{"compound": "Ba3CoO5", "space_group": "I4/mcm, No. 140", "method": "r2SCAN+U", "antiferromagnetic ordering temperature [K]": 12, "magnetic transition temperature from mean-field theory (MFT) [K]": 15, "Weiss temperature [K]": 5.3, "width of the magnon spectrum [meV]": 2.5, "maximum magnon velocity v_max [km s⁻¹]": 0.48}
{"compound": "CaTcCl6", "space_group": "C2/m, No. 12", "method": "r2SCAN+rVV10", "antiferromagnetic ordering temperature [K]": 17, "magnetic transition temperature from mean-field theory (MFT) [K]": 24, "Weiss temperature [K]": -27, "width of the magnon spectrum [meV]": 4.7, "maximum magnon velocity v_max [km s⁻¹]": 2.8, "magnon velocity (minimum) [km s⁻¹]": 1.4}
{"compound": "Sr2FeWO6", "space_group": "P21/c, No. 14", "method": "r2SCAN+U", "antiferromagnetic ordering temperature [K]": 18, "magnetic transition temperature from mean-field theory (MFT) [K]": 27, "Weiss temperature [K]": -37, "width of the magnon spectrum [meV]": 4.1, "maximum magnon velocity v_max [km s⁻¹]": 2.9, "magnon velocity (minimum) [km s⁻¹]": 2.3, "measured": "Néel temperature 35 K (roughly, from the magnetic response, on a polycrystal)"}